Calculations on half-Heusler ScNiSb with AM05 yield a mh* (harmonic average over directions) of 0.355 m_0.
With DFT-PBE, we obtain for NbWNi₂B₂ (Pmc2₁) a formation energy from the elements of -0.48 eV per atom.
When NiSb (P63/mmc) is measured, the density is 8.23 g/cm³ (hexagonal). With DFT (r2SCAN), we obtain for breithauptite (NiSb) a ρ of 8.75 g/cm^3, a ΔE vs. competing phases of -76 meV/atom, a cohesive energy of 3.85 eV per atom and a density of states at the Fermi energy of 0.43 per eV per atom.
With r²SCAN+rVV10, we obtain for BaBe₂N₂ (I4/mmm) a volume per atom of 10.8 A^3/atom.
With DFT-PBEsol, we obtain for Mo (+0.75% shear strain between [110] and [001]) a mean nearest-neighbour distance of 2.701 angstrom, a shortest center-to-vertex distance in the Mo coordination polyhedron of 2.701 angstrom and a distance from Mo to its farthest first-shell neighbor of 2.720 angstrom.
With DFT (r2SCAN), we obtain for Cs₃Na₂Os₂O₁₁ (P1) a formation energy from the elements of -1.42 eV per atom.
Calculations on PbCdSSe (R3m) with PET-MAD-S 1.6 (machine-learned potential) yield a C44 of 7.60 GPa.
With PET-MAD-S 1.6 (machine-learned potential), we obtain for CuS (P4₂/mmc) (at 20 GPa) a lowest optical-branch frequency at the BZ center (negative for an imaginary mode) of 113.1 cm^-1.
With DFT (r2SCAN), we obtain for TlPt₃O₄ (Fm3̄m) a formation energy from the elements of -0.68 eV per atom.
As measured, unstrained Ca (Fm-3m) has a volume of 43.63 Å³/atom (299 K, diffraction). Calculations on α-Ca (-3% biaxial strain in the (001) plane) with PBE+D3(BJ) yield a volume per atom of 39.2 A^3/atom.
Calculations on Ra₃Ga₃NbSi₂O₁₄ (C2) with DFT (r2SCAN) yield a formation energy from the elements of -2.81 eV per atom.
With r²SCAN+D4, we obtain for C₇H₄NCl (P1) a net magnetic moment μ of 0.00 μB per atom.